crystal & symmetry & system & experimental value & method & result \\
\hline
tetragonal Au$_2$CaSi$_2$ & I4/mmm & - & volume 18.70 Å³/atom (diffraction) & r2SCAN & mean atomic volume 19 Å^3/atom \\
cubic MoNi$_7$ & Fm$\bar{3}$m & - & - & PBE & formation energy 0.0 eV atom⁻¹ \\
cubic barium bismuthate & Fm$\bar{3}$m & - & BaBiO3 (orthorhombic): density 7.88 g/cm³ & r2SCAN+rVV10 & mass density 7.93 g/cc; cohesive energy of the solid 4.71 eV atom⁻¹; electronic DOS g(E$_F$) 0.04 per eV per atom \\
ThMg2Sn2 & P-3m1 & - & - & r2SCAN+rVV10 & magnetic moment per atom 0.0 μ_B/atom \\
TaPt & Pmma & - & - & PBE & mass density 18.93 g/cc; cohesive energy of the solid 7.46 eV atom⁻¹; electronic DOS g(E$_F$) 0.84 per eV per atom \\
trigonal CsTe$_2$Y & P3m1 & - & - & HSE06 & computed smallest direct gap 2.61 eV \\
CuBe2BS4 & Pmn21 & - & - & AMSET (r2SCAN's bands fitted to HSE06's, with spin-orbit coupling) & p-type Seebeck coefficient S (10¹⁹ cm⁻³, 300 K, AMSET) 365 μV K⁻¹; hole POP scattering rate at 300 K (undoped crystal) 10.3 per ps \\
cubic boron arsenide & F$\bar{4}$3m & under biaxial strain of +1.2% in the (111) plane & - & PBE+D2 & average electron effective mass 0.30 m_e \\
WC-type MoN & P-6m2 & - & - & LDA & softest optical mode frequency at q = 0 (negative if unstable) 520.0 cm⁻¹ \\
cubic ordered Cs$_{0.75}$K$_{0.25}$H & Pm$\bar{3}$m & - & - & PBEsol & mass density 3.156 g/cc; mean NN distance 3.074 Å; a-axis length 6.149 Å; K–neighbour distance averaged over the 6 closest atoms 3.074 Å; Cs–neighbour distance averaged over the 6 closest atoms 3.074 Å \\
AlSb (aluminum antimonide) & - & [001]–[110] shear strain: +3.6% & - & PBEsol & mean NN distance 2.649 Å; shortest Sb–X distance (X in the first shell) 2.649 Å; longest Sb bond length in the first coordination shell 2.683 Å \\
rhombohedral InN$_4$ScY$_2$ & R$\bar{3}$m & - & - & PET-OMat-S (machine-learned potential) & softest optical mode frequency at q = 0 (negative if unstable) 89.78 cm⁻¹; average κ$_L$ at 300 K 7.182 W/(m·K); κ$_{ph}$(300 K) perpendicular to the c axis 8.142 W/(m·K); c-axis lattice thermal conductivity at 300 K 5.262 W/(m·K); Tr(κ$_L$)/3 at 300 K with zero isotopic mass variance 7.185 W/(m·K) \\